{"formula": "Cr3Si-type Mo₃Si", "xc": "PET-OMAD-S (machine-learned potential)", "volume [Å³ per atom]": 14.3, "measured": "volume = 14.58 Å³/atom (diffraction)"}
{"formula": "tetragonal AlCaGaIn₂", "sg": "I4̄m2, No. 119", "xc": "PBEsol+D3(BJ)", "volume [Å³ per atom]": 22.9}
{"formula": "monoclinic MgPb₅SSe₅", "sg": "P2/m, No. 10", "xc": "PBEsol", "volume [Å³ per atom]": 26.7}
{"formula": "GaAl5N5As", "sg": "Cm", "xc": "r²SCAN", "volume [Å³ per atom]": 12.1}
{"formula": "cubic GaIrMgNi", "sg": "F4̄3m, No. 216", "xc": "PET-OMat-S (machine-learned potential)", "volume [Å³ per atom]": 13.8}
{"formula": "monoclinic BN₅Sn₃", "sg": "P2₁/m, No. 11", "xc": "r²SCAN", "volume [Å³ per atom]": 11.6}
{"formula": "monoclinic Au₂CdSSeSnTe₂", "sg": "Cm, No. 8", "xc": "r²SCAN", "volume [Å³ per atom]": 29.1}
{"formula": "rhombohedral Hf₂PSe₂", "sg": "R3̄m, No. 166", "xc": "r2SCAN+D3(BJ)-ATM", "volume [Å³ per atom]": 22.0}
{"formula": "cubic Ba₂InO₆Zr", "sg": "Fm3̄m, No. 225", "xc": "r²SCAN", "volume [Å³ per atom]": 15.1}
{"formula": "Ba2MgTeO6", "sg": "Fm-3m", "xc": "HSE06", "volume [Å³ per atom]": 13.4}
{"formula": "ZrGeSb", "sg": "P4/nmm", "xc": "PBEsol", "volume [Å³ per atom]": 20.6}
{"formula": "cubic Nb₆NiSn", "sg": "Pm3̄, No. 200", "xc": "r²SCAN", "volume [Å³ per atom]": 17.5}
{"formula": "In3AlB8", "sg": "P6/mmm", "xc": "SG4", "volume [Å³ per atom]": 10.8}
{"formula": "cubic InPdRhY", "sg": "F4̄3m, No. 216", "xc": "r²SCAN", "volume [Å³ per atom]": 18.6}
{"formula": "LaRh2Zn4", "sg": "I4/mmm", "xc": "MACE-MPA-0 (machine-learned potential)", "volume [Å³ per atom]": 17.0}
{"formula": "monoclinic Cu₂O₆SeSi", "sg": "P2₁/c, No. 14", "xc": "HSE06+D3", "volume [Å³ per atom]": 12.1}
{"formula": "rhombohedral NTaTe", "sg": "R3̄m, No. 166", "xc": "r2SCAN+rVV10", "volume [Å³ per atom]": 18.7}
{"formula": "rhombohedral MoO₆TaV₂", "sg": "R3, No. 146", "case": "at 7.5 GPa", "xc": "r²SCAN", "remark": "doubtful", "volume [Å³ per atom]": 10.6}
{"formula": "monoclinic ordered PbS₀.₂₅Se₀.₅Te₀.₂₅", "sg": "P2/m, No. 10", "xc": "PET-OMat-S (machine-learned potential)", "volume [Å³ per atom]": 30.6}
{"formula": "NiPtTaO6", "sg": "P42nm", "xc": "r2SCAN+U", "volume [Å³ per atom]": 11.0}
{"formula": "tetragonal Ba₂Ga₃Sn₄Zn", "sg": "P4̄m2, No. 115", "xc": "r²SCAN", "volume [Å³ per atom]": 26.9}
{"formula": "tetragonal Nb₄Pb₂Ta₁₉", "sg": "I4/m, No. 87", "xc": "r²SCAN", "volume [Å³ per atom]": 18.5}
{"formula": "monoclinic As₂Bi₁₃", "sg": "C2/m, No. 12", "xc": "r2SCAN+rVV10", "volume [Å³ per atom]": 33.1}
{"formula": "cubic BiCoZr", "sg": "F4̄3m, No. 216", "case": "-1% uniaxial strain along [110]", "xc": "LDA", "volume [Å³ per atom]": 18.8}
{"formula": "rhombohedral MgSSeSr", "sg": "R3m, No. 160", "xc": "PBEsol", "volume [Å³ per atom]": 23.2}
{"formula": "infinite-layer CaCuO₂", "case": "+3% biaxial strain in the (100) plane", "xc": "LDA", "volume [Å³ per atom]": 11.5}
{"formula": "SrRu2O6", "sg": "P63/mcm", "xc": "PBEsol", "volume [Å³ per atom]": 13.5}
{"formula": "tetragonal Bi₂ScSi₂Zr", "sg": "P4mm, No. 99", "xc": "optB86b-vdW", "volume [Å³ per atom]": 21.7}
{"formula": "Ti3Au4N2", "sg": "P-3m1", "xc": "r²SCAN", "volume [Å³ per atom]": 14.0}
{"formula": "tetragonal K₂O₆PoZr", "sg": "P4/mmm, No. 123", "case": "P4/mmm order with 33% unlike pairs", "xc": "PET-MAD-S 1.6 (machine-learned potential)", "volume [Å³ per atom]": 14.4}
{"formula": "hexagonal MnRu₅", "sg": "P6̄2m, No. 189", "xc": "r²SCAN", "volume [Å³ per atom]": 13.4}
{"formula": "Ru4As6BiP", "sg": "Cm", "xc": "r²SCAN", "volume [Å³ per atom]": 17.4}